Ag<sub>3</sub>CrO<sub>4</sub>F (space group P-43m), holes by r2SCAN+SOC (remark: The undoped crystal's own electrons and holes change the coefficient by 10 μV/K or more up to 10¹⁸ per cm³ at 900 K, and the second set's often at heavier doping and lower temperature too. Those values hang on the gap, and on giving electrons and holes the same relaxation time. r2SCAN usually makes a gap too narrow. HSE06 gives these bands a gap of 2.45 eV) -> S at carrier concentration 1e+18 cm⁻³ and T = 300 K 640 μV/K, S at carrier concentration 1e+19 cm⁻³ and T = 300 K 442 μV/K, S at carrier concentration 1e+20 cm⁻³ and T = 300 K 249 μV/K, S at carrier concentration 1e+21 cm⁻³ and T = 300 K 90 μV/K
Cu2GaAlTe4 (space group I-42m), at 600 K by r2SCAN+rVV10 -> κ<sub>L</sub>,a 5.8 W/m·K, phonon thermal conductivity along b 5.8 W/m·K, c-axis phonon thermal conductivity k<sub>ph</sub> 4.7 W/m·K
VMo<sub>2</sub>S<sub>3</sub>Se<sub>3</sub> (space group P3m1) by rVV10 -> lowest Γ-point phonon frequency excluding acoustic modes (imaginary reported as negative) 22.62 cm^-1
In<sub>2</sub>MoO<sub>6</sub> (space group P4<sub>2</sub>/mnm), holes by r2SCAN+SOC (remark: The undoped crystal's own electrons and holes change the coefficient by 10 μV/K or more up to 10¹⁸ per cm³ at 900 K, and the second set's often at heavier doping and lower temperature too. Those values hang on the gap, and on giving electrons and holes the same relaxation time. r2SCAN usually makes a gap too narrow. HSE06 gives these bands a gap of 2.32 eV) -> S at carrier concentration 1e+18 cm⁻³ and T = 900 K 736 μV/K, S at carrier concentration 1e+19 cm⁻³ and T = 900 K 550 μV/K, S at carrier concentration 1e+20 cm⁻³ and T = 900 K 355 μV/K, S at carrier concentration 1e+21 cm⁻³ and T = 900 K 177 μV/K
Sc<sub>2</sub>CuAl<sub>3</sub> (space group Cm) by MACE-MPA-0 (machine-learned potential) -> Hill-averaged shear modulus G<sub>H</sub> 57.57 GPa, Young's modulus (Voigt–Reuss–Hill average) 139.1 GPa, ν (Hill average) 0.208, speed of sound (longitudinal, polycrystalline) 6.523 km s⁻¹, polycrystalline transverse sound velocity 3.962 km s⁻¹, Debye temperature derived from elastic moduli 500.2 K
YCuAl (space group P-62m) by r2SCAN -> ε″ (interband, 0.5 eV) 44, ε″ (interband, 0.75 eV) 36, ε″ (interband, 1 eV) 29, ε″ (interband, 1.25 eV) 24, ε″ (interband, 1.5 eV) 25, ε″ (interband, 2 eV) 18
Hf<sub>6</sub>Rh<sub>5</sub>Pd (space group Immm) by r2SCAN -> ε″ (interband, 0.5 eV) 165, ε″ (interband, 0.75 eV) 52, ε″ (interband, 1 eV) 23, ε″ (interband, 1.25 eV) 14, ε″ (interband, 1.5 eV) 12, ε″ (interband, 2 eV) 8.1
CoInSi (space group P2<sub>1</sub>/m) by HISS -> lowest Γ-point phonon frequency excluding acoustic modes (imaginary reported as negative) 111.2 cm^-1
3R-MoSe2 (space group R3m) by rev-vdW-DF2 -> ΔE<sub>f</sub> -0.7 eV per atom [expt.: MoSe2 (P63/mmc): formation enthalpy = -234.2 kJ/mol (powder, 298.15 K, fluorine-combustion calorimetry)]
WSeTe (space group Pm) by r2SCAN+D3(BJ) -> ΔE<sub>f</sub> -0.3 eV per atom
ScInS3 (space group Cmc21) by r2SCAN+rVV10 -> r.m.s. amplitude of vibration of scandium parallel to the a axis at 298 K 0.097 Å, RMS atomic displacement (Sc, b axis, 298 K) 0.111 Å, √⟨u_c²⟩ of Sc at 298 K 0.098 Å, r.m.s. amplitude of vibration of indium parallel to the a axis at 298 K 0.100 Å, RMS atomic displacement (In, b axis, 298 K) 0.150 Å, √⟨u_c²⟩ of In at 298 K 0.097 Å
orthorhombic NdFeO<sub>3</sub> by r2SCAN+U -> bulk elastic modulus 184 GPa
Cs<sub>5</sub>AsSe<sub>4</sub>Cl<sub>2</sub> (space group Amm2) by r2SCAN+rVV10 -> number of electrons in occupied 5p states per Cs atom 6.0, VBM-referenced center of mass of the occupied Cs 5p partial DOS -8.05 eV, number of electrons in occupied 4s states per As atom 1.5, VBM-referenced center of mass of the occupied As 4s partial DOS -12.16 eV, number of electrons in occupied 4p states per As atom 2.8, number of electrons in occupied 4p states per Se atom 4.8
Gd<sub>4</sub>GeO<sub>8</sub> (space group Pnma) by r2SCAN -> number of electrons in occupied 4p states per Ge atom 1.0, VBM-referenced center of mass of the occupied Ge 4p partial DOS -4.35 eV, number of electrons in occupied 2p states per O atom 4.9, VBM-referenced center of mass of the occupied O 2p partial DOS -2.16 eV
PtC<sub>4</sub>O<sub>2</sub>N<sub>2</sub>H<sub>10</sub>Cl<sub>2</sub> (space group P-1) by r2SCAN+rVV10 -> atomic volume 10 A^3/atom [expt.: volume = 10.93 Å³/atom (100 K, diffraction)]
Sc<sub>2</sub>HfInC (space group P4/mmm) by r2SCAN -> ω<sub>p</sub> 3.13 eV, Fermi-surface rms average of v<sub>F</sub> 4.23 ×10⁵ m/s, ρ<sub>0</sub> × λ 21.3 ×10⁻¹⁶ Ω m², minimum plasma frequency 2.98 eV, plasma frequency along the direction where it is highest 3.42 eV, ρλ product along the best axis 17.9 ×10⁻¹⁶ Ω m²